Computed values

We ran HSE06 on the S_{N}-Fᵢ associate in hexagonal gallium(III) nitride (remark: the host may rearrange around S_N–F_i(+2)) and found that its defect magnetic moment μ in the q = +2 state is 0 Bohr magnetons. When a (110) slab of Heusler LaCu₂In (top layer LaCu₂In, then LaCu₂In) is calculated with r2SCAN, the surface formation energy is 1.04 J m-2. We ran r²SCAN+U on tetragonal germania and found that its bulk modulus K is 252 GPa. In experiments on it, the bulk modulus is 250 GPa (rutile type). We ran r2SCAN on Zr5Ru6Sn (Immm) and found that its reflectivity at 450 nm is 51 %, its reflectivity at 550 nm is 50 %, its reflectivity at 633 nm is 51 % and its reflectivity at 650 nm is 50 %. We ran r2SCAN on B1 lanthanum nitride and found that its bulk modulus is 131 GPa. In the lab, it shows a bulk modulus of 135 GPa (rocksalt (B1), powder, 300 K, high-pressure XRD). We ran r2SCAN on BaZrGe₃O₉ (P6̄c2, no. 188) and found that its E_form is -2.48 eV/atom. We ran r2SCAN on CuAl2-type Ta₂Ni and found that its second-order elastic constant C33 is 403.4 GPa, its second-order elastic constant C44 is 98.96 GPa, its Hill-averaged Poisson ratio is 0.319, its longitudinal wave velocity of the polycrystalline aggregate is 4.871 km s⁻¹, its transverse sound velocity vt of the polycrystalline aggregate is 2.514 km s⁻¹ and its Debye temperature derived from elastic moduli is 336.2 K. We ran r2SCAN on Ti₂WFe₅B₂ (P4/mbm, no. 127) and found that its avg. Bader charge (Ti) is 1.50 e, its avg. Bader charge (W) is 0.28 e, its avg. Bader charge (Fe) is -0.38 e and its avg. Bader charge (B) is -0.69 e.